First-principles data

LaAuSn (F-43m) by DFT (r2SCAN) => lowest optical phonon at the zone centre (negative if imaginary) 104.3 cm⁻¹, mean linear thermal expansion coefficient at 300 K 11.82 10⁻⁶/K, mean Grüneisen parameter at 300 K 1.857, heat capacity at constant pressure at 300 K 74.70 J/(mol K), entropy at 298.15 K 136.77 J/(mol K)
Al3Ru (Pm-3n) by DFT (PBEsol) => lowest optical phonon at the zone centre (negative if imaginary) 139.2 cm⁻¹, mean linear thermal expansion coefficient at 300 K 11.64 10⁻⁶/K, mean Grüneisen parameter at 300 K 2.064, heat capacity at constant pressure at 300 K 91.36 J/(mol K), entropy at 298.15 K 106.44 J/(mol K)
AlGa2NAs2 (Cm) by DFT (PBEsol) => lowest optical phonon at the zone centre (negative if imaginary) 77.19 cm⁻¹, mean linear thermal expansion coefficient at 300 K 6.185 10⁻⁶/K, mean Grüneisen parameter at 300 K 0.849, heat capacity at constant pressure at 300 K 130.02 J/(mol K), entropy at 298.15 K 161.16 J/(mol K)
SnHfSe (P4/nmm) by PET-OMAD-S (machine-learned potential) => lowest optical phonon at the zone centre (negative if imaginary) 75.52 cm⁻¹, mean linear thermal expansion coefficient at 300 K 11.09 10⁻⁶/K, thermal expansion coefficient across the c axis at 300 K 13.77 10⁻⁶/K, thermal expansion coefficient along the c axis at 300 K 5.715 10⁻⁶/K, mean Grüneisen parameter at 300 K 1.839, heat capacity at constant pressure at 300 K 73.38 J/(mol K)
ordered Hf0.25Zr0.5Ti0.25O2 (Cmmm) by PET-OMAD-S (machine-learned potential) => lowest optical phonon at the zone centre (negative if imaginary) 62.12 cm⁻¹, mean linear thermal expansion coefficient at 300 K 5.130 10⁻⁶/K, mean Grüneisen parameter at 300 K 1.172, heat capacity at constant pressure at 300 K 58.71 J/(mol K), entropy at 298.15 K 58.89 J/(mol K)
ThCr2Si2-type BaRu2As2 (I4/mmm) by DFT (PBEsol) => lowest optical phonon at the zone centre (negative if imaginary) 80.80 cm⁻¹, mean linear thermal expansion coefficient at 300 K 10.06 10⁻⁶/K, mean Grüneisen parameter at 300 K 1.277, heat capacity at constant pressure at 300 K 119.45 J/(mol K), entropy at 298.15 K 174.95 J/(mol K); vs lab value: heat capacity = 120 J/(mol K) (polycrystal, 295 K, PPMS calorimetry)
AlW (Fd-3m) by DFT (PBEsol) => lowest optical phonon at the zone centre (negative if imaginary) 152.0 cm⁻¹, mean linear thermal expansion coefficient at 300 K 7.527 10⁻⁶/K, mean Grüneisen parameter at 300 K 1.912, heat capacity at constant pressure at 300 K 45.92 J/(mol K), entropy at 298.15 K 56.32 J/(mol K)
AgCoMg2 (P4/mmm) by DFT (r2SCAN) (remark: doubtful: a missing or small moment may come from starting with too little spin, or none) => lowest optical phonon at the zone centre (negative if imaginary) 123.0 cm⁻¹, mean linear thermal expansion coefficient at 300 K 16.49 10⁻⁶/K, mean Grüneisen parameter at 300 K 1.702, heat capacity at constant pressure at 300 K 95.40 J/(mol K), entropy at 298.15 K 124.36 J/(mol K)
HfGeO4 (Cmmm) by DFT (r2SCAN) => lowest optical phonon at the zone centre (negative if imaginary) 140.7 cm⁻¹, mean linear thermal expansion coefficient at 300 K 3.557 10⁻⁶/K, mean Grüneisen parameter at 300 K 0.915, heat capacity at constant pressure at 300 K 110.58 J/(mol K), entropy at 298.15 K 104.28 J/(mol K)
CoAuO2 (R-3m) by DFT (PBEsol) => lowest optical phonon at the zone centre (negative if imaginary) 108.5 cm⁻¹, mean linear thermal expansion coefficient at 300 K 6.323 10⁻⁶/K, thermal expansion coefficient across the c axis at 300 K 5.407 10⁻⁶/K, thermal expansion coefficient along the c axis at 300 K 8.154 10⁻⁶/K, mean Grüneisen parameter at 300 K 1.429, heat capacity at constant pressure at 300 K 75.00 J/(mol K)
AgPdY2 (Fm-3m) by DFT (PBEsol) => lowest optical phonon at the zone centre (negative if imaginary) 58.45 cm⁻¹, mean linear thermal expansion coefficient at 300 K 14.04 10⁻⁶/K, mean Grüneisen parameter at 300 K 1.955, heat capacity at constant pressure at 300 K 102.12 J/(mol K), entropy at 298.15 K 188.16 J/(mol K)
Ca6Mg2C (Fm-3m) by DFT (PBEsol) => lowest optical phonon at the zone centre (negative if imaginary) 45.75 cm⁻¹, mean linear thermal expansion coefficient at 300 K 16.70 10⁻⁶/K, mean Grüneisen parameter at 300 K 0.991, heat capacity at constant pressure at 300 K 219.69 J/(mol K), entropy at 298.15 K 319.86 J/(mol K)
W3Ga (Pm-3n) by PET-OMAD-S (machine-learned potential) => lowest optical phonon at the zone centre (negative if imaginary) 105.9 cm⁻¹, mean linear thermal expansion coefficient at 300 K 6.870 10⁻⁶/K, mean Grüneisen parameter at 300 K 2.003, heat capacity at constant pressure at 300 K 95.96 J/(mol K), entropy at 298.15 K 137.72 J/(mol K)
AlY3 (Pm-3m) by DFT (PBEsol) => lowest optical phonon at the zone centre (negative if imaginary) 114.2 cm⁻¹, mean linear thermal expansion coefficient at 300 K 12.63 10⁻⁶/K, mean Grüneisen parameter at 300 K 1.274, heat capacity at constant pressure at 300 K 100.88 J/(mol K), entropy at 298.15 K 159.76 J/(mol K)
NiRhSi4 (R-3m) by PET-OMAD-S (machine-learned potential) => lowest optical phonon at the zone centre (negative if imaginary) 99.92 cm⁻¹, mean linear thermal expansion coefficient at 300 K 10.14 10⁻⁶/K, mean Grüneisen parameter at 300 K 1.877, heat capacity at constant pressure at 300 K 131.88 J/(mol K), entropy at 298.15 K 139.32 J/(mol K)
GeSi5 (Imm2) by PET-OMAD-S (machine-learned potential) => lowest optical phonon at the zone centre (negative if imaginary) 108.6 cm⁻¹, mean linear thermal expansion coefficient at 300 K 2.593 10⁻⁶/K, mean Grüneisen parameter at 300 K 0.391, heat capacity at constant pressure at 300 K 123.72 J/(mol K), entropy at 298.15 K 133.02 J/(mol K)
Au3TaTe4 (P-43m) by DFT (PBEsol) => lowest optical phonon at the zone centre (negative if imaginary) 36.24 cm⁻¹, mean electronic relative permittivity 10.69, mean Grüneisen parameter at 300 K 0.583, heat capacity at constant pressure at 300 K 194.96 J/(mol K), entropy at 298.15 K 371.04 J/(mol K), long-wavelength refractive index (mean over directions) 3.270
B5N3As2 (Imm2) by DFT (PBEsol) => lowest optical phonon at the zone centre (negative if imaginary) 178.7 cm⁻¹, mean linear thermal expansion coefficient at 300 K 4.311 10⁻⁶/K, mean Grüneisen parameter at 300 K 1.026, heat capacity at constant pressure at 300 K 135.9 J/(mol K), entropy at 298.15 K 94.34 J/(mol K)
monoclinic NbAlO4 by DFT (PBEsol) => lowest optical phonon at the zone centre (negative if imaginary) 120.6 cm⁻¹, mean linear thermal expansion coefficient at 300 K 3.172 10⁻⁶/K, mean Grüneisen parameter at 300 K 0.714, heat capacity at constant pressure at 300 K 105.84 J/(mol K), entropy at 298.15 K 90.60 J/(mol K); vs lab value: heat capacity = 98.88 J/(mol K) (polycrystal, 273 K, DSC)
Al2SSe2 (Imm2) by DFT (PBEsol) => lowest optical phonon at the zone centre (negative if imaginary) 84.75 cm⁻¹, mean electronic relative permittivity 5.797, mean linear thermal expansion coefficient at 300 K 8.658 10⁻⁶/K, mean Grüneisen parameter at 300 K 0.500, heat capacity at constant pressure at 300 K 110.60 J/(mol K), entropy at 298.15 K 148.90 J/(mol K)
RuAl2 (Fddd) by DFT (PBEsol) => lowest optical phonon at the zone centre (negative if imaginary) 133.0 cm⁻¹, mean linear thermal expansion coefficient at 300 K 8.049 10⁻⁶/K, mean Grüneisen parameter at 300 K 1.670, heat capacity at constant pressure at 300 K 65.04 J/(mol K), entropy at 298.15 K 65.34 J/(mol K); vs lab value: heat capacity = 62.01 J/(mol K) (orthorhombic TiSi2 type, ceramic, 300 K, laser flash)
ScYN2 (P4/nmm) by PET-OMAD-S (machine-learned potential) => lowest optical phonon at the zone centre (negative if imaginary) 138.9 cm⁻¹, mean linear thermal expansion coefficient at 300 K 9.320 10⁻⁶/K, thermal expansion coefficient across the c axis at 300 K 10.21 10⁻⁶/K, thermal expansion coefficient along the c axis at 300 K 7.537 10⁻⁶/K, mean Grüneisen parameter at 300 K 1.912, heat capacity at constant pressure at 300 K 81.32 J/(mol K)
PtHfSi (Pnma) by DFT (r2SCAN) => lowest optical phonon at the zone centre (negative if imaginary) 74.47 cm⁻¹, mean linear thermal expansion coefficient at 300 K 7.801 10⁻⁶/K, mean Grüneisen parameter at 300 K 2.065, heat capacity at constant pressure at 300 K 69.06 J/(mol K), entropy at 298.15 K 94.65 J/(mol K)
GaIn2N3 (P-3m1) by PET-OMAD-S (machine-learned potential) => lowest optical phonon at the zone centre (negative if imaginary) 107.5 cm⁻¹, mean linear thermal expansion coefficient at 300 K 14.71 10⁻⁶/K, thermal expansion coefficient across the c axis at 300 K 15.32 10⁻⁶/K, thermal expansion coefficient along the c axis at 300 K 13.48 10⁻⁶/K, mean Grüneisen parameter at 300 K 2.623, heat capacity at constant pressure at 300 K 131.40 J/(mol K)
AgBaP (P63/mmc) by DFT (PBEsol) => lowest optical phonon at the zone centre (negative if imaginary) 70.79 cm⁻¹, mean linear thermal expansion coefficient at 300 K 14.31 10⁻⁶/K, thermal expansion coefficient across the c axis at 300 K 12.55 10⁻⁶/K, thermal expansion coefficient along the c axis at 300 K 17.81 10⁻⁶/K, mean Grüneisen parameter at 300 K 1.556, heat capacity at constant pressure at 300 K 73.17 J/(mol K)
Al4As3Bi (P-43m) by DFT (PBEsol) => lowest optical phonon at the zone centre (negative if imaginary) 64.01 cm⁻¹, mean linear thermal expansion coefficient at 300 K 4.309 10⁻⁶/K, mean Grüneisen parameter at 300 K 0.545, heat capacity at constant pressure at 300 K 180.00 J/(mol K), entropy at 298.15 K 245.44 J/(mol K)
Ta2WNb (F-43m) by DFT (PBEsol) => lowest optical phonon at the zone centre (negative if imaginary) 149.1 cm⁻¹, mean linear thermal expansion coefficient at 300 K 6.036 10⁻⁶/K, mean Grüneisen parameter at 300 K 1.736, heat capacity at constant pressure at 300 K 99.24 J/(mol K), entropy at 298.15 K 144.84 J/(mol K)
InSc2Mg (Fm-3m) by DFT (PBEsol) => lowest optical phonon at the zone centre (negative if imaginary) 157.9 cm⁻¹, mean linear thermal expansion coefficient at 300 K 13.27 10⁻⁶/K, mean Grüneisen parameter at 300 K 1.427, heat capacity at constant pressure at 300 K 97.80 J/(mol K), entropy at 298.15 K 137.28 J/(mol K)
BeMgSe2 (I-42d) by DFT (PBEsol) => lowest optical phonon at the zone centre (negative if imaginary) 90.12 cm⁻¹, mean electronic relative permittivity 5.526, mean linear thermal expansion coefficient at 300 K 5.854 10⁻⁶/K, mean Grüneisen parameter at 300 K 0.630, heat capacity at constant pressure at 300 K 86.56 J/(mol K), entropy at 298.15 K 111.16 J/(mol K)
Mg5SrAs4 (P-3m1) by PET-OMAD-S (machine-learned potential) => lowest optical phonon at the zone centre (negative if imaginary) 62.30 cm⁻¹, mean linear thermal expansion coefficient at 300 K 17.37 10⁻⁶/K, mean Grüneisen parameter at 300 K 1.557, heat capacity at constant pressure at 300 K 238.8 J/(mol K), entropy at 298.15 K 332.4 J/(mol K)
AlCu3 (I4/mmm) by PET-OMAD-S (machine-learned potential) => lowest optical phonon at the zone centre (negative if imaginary) 138.8 cm⁻¹, mean linear thermal expansion coefficient at 300 K 21.15 10⁻⁶/K, mean Grüneisen parameter at 300 K 2.669, heat capacity at constant pressure at 300 K 97.76 J/(mol K), entropy at 298.15 K 123.20 J/(mol K); vs lab value: AlCu3 (phase not stated): heat capacity = 97.24 J/(mol K) (290 to 373 K, mean over 17-100 C)
La2AsS (P4/mmm) by DFT (PBEsol) => lowest optical phonon at the zone centre (negative if imaginary) 84.11 cm⁻¹, mean linear thermal expansion coefficient at 300 K 9.822 10⁻⁶/K, thermal expansion coefficient across the c axis at 300 K 9.921 10⁻⁶/K, thermal expansion coefficient along the c axis at 300 K 9.624 10⁻⁶/K, mean Grüneisen parameter at 300 K 1.567, heat capacity at constant pressure at 300 K 97.64 J/(mol K)